Calculated properties

Formula  Space group  System  Theory  Remark  Result  experiment
PaC2 (protactinium dicarbide)  -  (001)-cut slab, about 9 Å thick  PBEsol  -  density of states within about 0.2 eV of the Fermi level 0.772 states/eV per atom  -
trigonal ordered Ge0.25Si0.75  P3m1, No. 156  +2.4% biaxial strain in the (0001) plane, other dimensions held  GFN1-xTB (tight binding)  without LO-TO splitting  highest zone-center phonon 397 cm-1  Ge0.25Si0.75 (diamond-type random alloy, Fd-3m): highest zone-centre phonon 502 cm⁻¹ (film, 300 K, Raman scattering)
orthorhombic WCTe  Cmc21, No. 36  2D sheet, 1 layer  PBE+D3(BJ)  doubtful  cleavage energy 0.20 J/m2  -
tetragonal Cr3Mn2ZnSi9  I4mm, No. 107  -  r2SCAN  -  volume 11.6 Å³/atom  -